| formula | space group | system | method | remark | work function [eV] | experiment |
|---|---|---|---|---|---|---|
| ThAu2In | Fm-3m | (110) surface | PBE | - | 3.99 | - |
| ordered PtGe0.5Si0.5 | - | (100)-cut slab, about 7 Å thick ({110} on the underlying tetragonal axes), with Ta for the outermost Ge | PW91 | - | 4.80 | - |
| PtPdNi2 (110) | Pmmm, No. 47 | 8.7 Å film | PBEsol | - | 5.31 | - |
| TaAl12 | - | (001)-cut slab, about 8 Å thick, with Ti for the outermost Al | PW91 | - | 3.66 | - |
| SiWO4 (100) | Cmmm, No. 65 | 12.7 Å film | PBE | - | 5.32 | - |
| MnFeCo2 (010) | Immm, No. 71 | 6.1 Å film | PBEsol | - | 4.58 | - |
| LaRhGe3 | I4mm | (100) surface | r2SCAN | - | 3.95 | - |
| BaIrP (210) | P213, No. 198 | - | PBE | - | 3.01 | - |
| LiRhBi | Pnma | (101) surface | r2SCAN+rVV10 | - | 3.86 | - |
| antifluorite Mg2Sn | Fm-3m | (110) surface, 11.9 Å film | WC | - | 3.86 | - |
| PdAu | - | (11-20)-cut slab, about 8 Å thick | PBEsol | - | 5.19 | - |
| Li2Sn5 (100) | P4/mbm, No. 127 | 15.3 Å film | RPBE | - | 3.60 | - |
| BaRh2Sb2 (103) | I4/mmm, No. 139 | - | r2SCAN+rVV10 | - | 3.65 | - |
| YbPt2Si2 (101) | I4/mmm, No. 139 | - | r2SCAN | - | 3.37 | - |
| LaCe | P4/nmm | (110) surface | PBE | - | 2.97 | - |
| Ta3Be2 (201) | P4/mbm, No. 127 | - | r2SCAN | - | 4.74 | - |
| B20 MnSi | P213 | (001) surface, 9.0 Å film | PBE | - | 4.25 | - |
| Er4Pt3 (10-11) | R-3m, No. 166 | - | r2SCAN | - | 3.14 | - |
| FeCo2 | P-6m2 | (11-20) surface, 7.3 Å film | PBEsol | - | 4.32 | - |
| Pt4GeSi | C2/m | (010) surface, 8.0 Å film | r2SCAN | - | 5.10 | - |
| ThRh2Si2 (103) | I4/mmm, No. 139 | - | r2SCAN | - | 3.94 | - |
| Sr2CuO2Cl2 (001) | I4/mmm, No. 139 | - | r2SCAN+rVV10 | - | 5.25 | - |
| BaIrBe | P4/nmm | (001) surface | r2SCAN+rVV10 | - | 2.24 | - |
| delafossite PdCoO2 (11-20) | R-3m, No. 166 | 7.2 Å film | PBEsol | - | 4.63 | PdCoO2 (R-3m): work function 7.8 eV (single crystal, (0001) face, scanning tunnelling microscopy) |
| L12 Ni3Fe (111) | - | 8.1 Å film | PBEsol | - | 5.16 | - |
| InGaNSb (11-20) | P3m1, No. 156 | 5.8 Å film | LDA | - | 4.74 | - |
| ordered CdS0.5Se0.5 (100) | P4/nmm, No. 129 | 6.0 Å film | r2SCAN | doubtful | 4.92 | - |
| Zr2VWTe8 | - | 2D form | r2SCAN | not the ground state | 4.85 | - |
| GeAs (110) | I4mm, No. 107 | - | r2SCAN+rVV10 | - | 4.51 | - |
| BiNbC2 | R3m | sheet, 2 layers | r2SCAN+rVV10 | doubtful | 5.90 | - |
| RuTi (110) | Pm-3m, No. 221 | 8.6 Å film | LDA | - | 4.85 | - |
| ThRuB2 (100) | Pnma, No. 62 | - | PBE | - | 3.91 | - |